| formula | symmetry | case | theory | remark | maximum zone-center phonon frequency (no LO-TO splitting) [cm^-1] | observed |
|---|---|---|---|---|---|---|
| rhombohedral GeTe | - | -3% (0001) biaxial strain | DFT-PBEsol | without LO-TO splitting | 131 | unstrained GeTe (rhombohedral, R3m): highest zone-centre phonon = 122 cm⁻¹ (A1 mode, Raman) |
| B2 O3 | P61, no. 169 | - | DFT-r2SCAN | without LO-TO splitting | 1276 | - |
| C1 N2 Ti2 V1 | P3m1, no. 156 | - | PET-OMat-S (machine-learned potential) | without LO-TO splitting | 655 | - |
| Au1 In1 Pd1 Sn1 | P3m1, no. 156 | - | DFT-r2SCAN | without LO-TO splitting | 188 | - |
| rock salt PbTe | - | - | DFT-PBEsol | without LO-TO splitting | 46 | highest zone-centre phonon = 25.81 cm⁻¹ (rocksalt, single crystal, 100 K, inelastic neutron scattering) |
| Al1 Mo3 | Immm, no. 71 | - | DFT-PBEsol | without LO-TO splitting | 374 | - |
| Be1 Hg1 S2 | R3m, no. 160 | - | PET-OMat-S (machine-learned potential) | without LO-TO splitting | 581 | - |
| B3 BeSe | - | - | DFT-PBEsol | without LO-TO splitting | 509 | BeSe (F-43m): highest zone-centre phonon = 501 cm⁻¹ (film, Raman scattering) |
| C1 N1 Nb1 Ta1 | Pmm2, no. 25 | - | MACE-MPA-0 (machine-learned potential) | without LO-TO splitting | 533 | - |
| hexagonal NiS | - | -1.2% (11-20) biaxial strain | PET-OMat-S (machine-learned potential) | without LO-TO splitting | 278 | unstrained NiS (R3m): highest zone-centre phonon = 370 cm⁻¹ (Raman) |
| HgF2 | Fm-3m | - | DFT-PBEsol | without LO-TO splitting | 239 | - |
| LiGa2 | Fm-3m | - | DFT-r2SCAN | without LO-TO splitting | 426 | - |
| Be1 S2 Sn1 | P-4m2, no. 115 | - | PET-OMat-S (machine-learned potential) | without LO-TO splitting | 499 | - |
| Heusler TiFe2Sn | Fm-3m, no. 225 | - | DFT-PBEsol | without LO-TO splitting | 272 | - |
| cubic K2LiAlF6 | Fm-3m, no. 225 | - | DFT-r2SCAN | without LO-TO splitting | 572 | - |
| C2 Ta1 V1 | R3m, no. 160 | - | DFT-PBEsol | without LO-TO splitting | 670 | - |
| Cs1 F6 Na1 Pb1 | F-43m, no. 216 | - | DFT-r2SCAN | without LO-TO splitting | 512 | - |
| Al1 B4 N4 P1 | R3m, no. 160 | - | PET-OMat-S (machine-learned potential) | without LO-TO splitting | 1141 | - |
| gahnite (ZnAl2O4) | - | - | DFT-PBEsol | without LO-TO splitting | 754 | highest zone-centre phonon = 758 cm⁻¹ (single crystal, Raman) |
| N2 Sr1 Zr1 | R-3m, no. 166 | - | DFT (LDA) | without LO-TO splitting | 599 | - |
| D022 TiAl3 | I4/mmm | at 6 GPa | PET-OMAD-S (machine-learned potential) | without LO-TO splitting | 363 | - |
| Ag1 Cu2 Rh1 | P3m1, no. 156 | - | DFT-r2SCAN | without LO-TO splitting | 248 | - |
| rock salt NaBr | Fm-3m, no. 225 | under 6 GPa pressure | DFT-PBE | without LO-TO splitting | 193 | NaBr (Fm-3m): highest zone-centre phonon = 135 cm⁻¹ (film, far-infrared transmission) |
| white tin (Sn) | - | +2.4% (001) biaxial strain | DFT-r2SCAN | without LO-TO splitting | 111 | unstrained Sn (β-Sn, I41/amd): highest zone-centre phonon = 132.5 cm⁻¹ (Γ5 mode, neutron scattering) |